We ran r2SCAN on HfTi2O6 [C2/m] and found that its distance to the convex hull is 62 meV per atom, its E_coh is 7.06 eV atom⁻¹, its mass per unit volume is 5.95 g/cm³ and its heat of formation with spin-orbit effects included is -3.421 eV atom⁻¹. When Y3NbO7 [P-1] is calculated with r2SCAN, the distance to the convex hull is 7 meV per atom, the E_coh is 7.16 eV atom⁻¹ and the mass per unit volume is 5.37 g/cm³. When C3H5KN4O3S [P21/c] is calculated with r²SCAN+rVV10, the distance to the convex hull is 245 meV per atom, the E_coh is 4.41 eV atom⁻¹ and the mass per unit volume is 1.93 g/cm³. We ran r²SCAN+rVV10 on trigonal K3PbMg2Cl9 [P-3m1] and found that its distance to the convex hull is 69 meV per atom, its E_coh is 3.48 eV atom⁻¹, its mass per unit volume is 2.77 g/cm³ and its heat of formation with spin-orbit effects included is -2.041 eV atom⁻¹. In the lab, MgPo (NiAs type, P63/mmc) shows a density of 6.7 g/cm³ (calculated from lattice parameters). When cubic MgPo [F-43m] is calculated with r²SCAN+rVV10, the distance to the convex hull is 0.0 meV per atom, the E_coh is 2.86 eV atom⁻¹, the mass per unit volume is 5.33 g/cm³ and the heat of formation with spin-orbit effects included is -0.624 eV atom⁻¹. We ran r2SCAN on trigonal CdTiTeO6 [P-31c] and found that its distance to the convex hull is 0.0 meV per atom, its E_coh is 4.70 eV atom⁻¹, its mass per unit volume is 5.75 g/cm³ and its heat of formation with spin-orbit effects included is -1.907 eV atom⁻¹. We ran r²SCAN+rVV10 on monoclinic Rb2AgHCl6 [P2_1/c] and found that its distance to the convex hull is 39 meV per atom, its E_coh is 2.77 eV atom⁻¹ and its mass per unit volume is 3.12 g/cm³. We ran r²SCAN+rVV10 on monoclinic Cs4GaBr7 [C2] and found that its distance to the convex hull is 84 meV per atom, its E_coh is 3.03 eV atom⁻¹ and its mass per unit volume is 3.96 g/cm³. We ran r²SCAN+U on triclinic Cr5(PO4)4 [P-1] and found that its distance to the convex hull is 45 meV per atom and its mass per unit volume is 3.55 g/cm³. We ran r2SCAN on tetragonal Ag2CuPS4 [I-4] and found that its distance to the convex hull is 7 meV per atom, its E_coh is 3.40 eV atom⁻¹ and its mass per unit volume is 4.57 g/cm³. We ran r²SCAN+U on monoclinic NaVCl3 [C2/c] and found that its distance to the convex hull is 37 meV per atom and its mass per unit volume is 2.59 g/cm³. We ran r²SCAN+rVV10 on hexagonal BaCaTe2 [P6_3/mmc] and found that its distance to the convex hull is 52 meV per atom, its E_coh is 4.33 eV atom⁻¹, its mass per unit volume is 4.84 g/cm³ and its heat of formation with spin-orbit effects included is -1.961 eV atom⁻¹. Experimentally, SrWO4 (I41/a) has a formation enthalpy of -1639 kJ/mol (298 K, Barin's thermochemical tables). Experimentally, SrWO4 (scheelite, I41/a) has a density of 6.354 g/cm³. We ran r2SCAN on tetragonal SrWO4 [P4/nbm] and found that its distance to the convex hull is 46 meV per atom, its E_coh is 6.37 eV atom⁻¹, its mass per unit volume is 6.38 g/cm³ and its heat of formation with spin-orbit effects included is -2.836 eV atom⁻¹. Experiment gives Pb7Sb8S19 (C2/c) a density of 5.73 g/cm³ (heteromorphite, monoclinic, directly measured). When monoclinic Pb7Sb8S19 [C2/c] is calculated with r²SCAN+rVV10, the distance to the convex hull is 9 meV per atom, the E_coh is 3.48 eV atom⁻¹, the mass per unit volume is 5.79 g/cm³ and the heat of formation with spin-orbit effects included is -0.413 eV atom⁻¹. When monoclinic PbMg(SO4)2 [C2/m] is calculated with r2SCAN, the distance to the convex hull is 0.0 meV per atom, the E_coh is 4.62 eV atom⁻¹, the mass per unit volume is 4.41 g/cm³ and the heat of formation with spin-orbit effects included is -1.824 eV atom⁻¹. We ran r²SCAN+U on ZnVP2O7 [P21/c] and found that its distance to the convex hull is 14 meV per atom and its mass per unit volume is 3.90 g/cm³.